{"formula": "double perovskite MgPb2TeO6", "sg": "R-3, rhombohedral", "xc": "HSE06", "calculated energy gap [eV]": 4.0}
{"formula": "Pt2Mg4LaCa", "sg": "Amm2, orthorhombic", "xc": "r2SCAN", "calculated energy gap [eV]": 0.0}
{"formula": "NiCo2", "sg": "P-3m1, trigonal", "xc": "r2SCAN", "calculated energy gap [eV]": 0.0}
{"formula": "löllingite-type ruthenium diarsenide", "case": "at the r2SCAN geometry", "xc": "DD-r2SCANH with spin-orbit coupling", "calculated energy gap [eV]": 0.8, "measured": "optical gap = 0.8 eV (powder, 295 K, approximate, diffuse reflectance)"}
{"formula": "Sr2TeS", "sg": "P4/mmm, tetragonal", "xc": "LDA", "calculated energy gap [eV]": 1.8}
{"formula": "Co (cobalt)", "sg": "Fm-3m, cubic", "case": "under uniaxial strain of -3% in the [001] direction, other dimensions fixed", "xc": "HISS", "calculated energy gap [eV]": 0.0, "measured": "unstrained Co (A1, Fm-3m): band gap = 0 eV (metallic, no gap)"}
{"formula": "Ti6Al4Na2RbN13", "sg": "P-3m1, trigonal", "xc": "HSE06", "calculated energy gap [eV]": 1.0}
{"formula": "HfCs2Cl5F", "sg": "I4mm, tetragonal", "xc": "r2SCAN+rVV10", "calculated energy gap [eV]": 4.6}
{"formula": "V4Sr7Te12O41", "sg": "P-1, triclinic", "xc": "r2SCAN", "calculated energy gap [eV]": 3.0}
{"formula": "Nb2FeO7", "sg": "C2/c, monoclinic", "xc": "r2SCAN+U+rVV10", "calculated energy gap [eV]": 1.0}
{"formula": "RhScSr2O6", "sg": "Fm-3m, cubic", "xc": "HSE06", "calculated energy gap [eV]": 0.1}
{"formula": "Rb2Ca2UO6", "sg": "C2/m", "xc": "HSE06", "calculated energy gap [eV]": 4.2}
{"formula": "In2Ga3As2Bi3", "sg": "Imm2", "case": "-0.75% biaxial strain in the (001) plane", "xc": "LDA", "calculated energy gap [eV]": 0.0}
{"formula": "scheelite-type zirconium germanate", "xc": "HSE06", "calculated energy gap [eV]": 5.8}
{"formula": "MoInNa2F8", "sg": "Cmmm, orthorhombic", "xc": "HSE06", "calculated energy gap [eV]": 3.1}
{"formula": "mercury pyroantimonate pyrochlore", "xc": "HSE06", "calculated energy gap [eV]": 1.5}
{"formula": "Au4ZrSc5(110)", "sg": "P4/mmm, tetragonal", "case": "d_slab = 9.3 Å", "xc": "HSE06", "calculated energy gap [eV]": 0.0}
{"formula": "InZn2Mg3(110)", "sg": "P4/mmm, tetragonal", "case": "d_slab = 9.2 Å", "xc": "HISS", "calculated energy gap [eV]": 0.0}
{"formula": "AlFeTb3S7", "sg": "P63, hexagonal", "xc": "r2SCAN", "remark": "4f levels left out", "calculated energy gap [eV]": 0.7}
{"formula": "BiInO4", "sg": "Cmcm, orthorhombic", "xc": "WC", "calculated energy gap [eV]": 0.0}
{"formula": "GaY3O6", "sg": "Cmc21, orthorhombic", "case": "biaxial ε∥ = +2%, (001) plane", "xc": "HSE06", "calculated energy gap [eV]": 5.2, "measured": "unstrained GaY3O6 (Cmc21): band gap = 5.49 eV (powder, UV-visible absorption)"}
{"formula": "Cd2MgPbTeSSe2", "sg": "P1, triclinic", "xc": "GW (G₀W₀@r2SCAN)", "calculated energy gap [eV]": 2.5}
{"formula": "GaAg2Mg", "sg": "P4/mmm, tetragonal", "xc": "r2SCAN", "calculated energy gap [eV]": 0.0}
{"formula": "RhS4", "sg": "P21/c, monoclinic", "xc": "HSE06", "calculated energy gap [eV]": 0.0}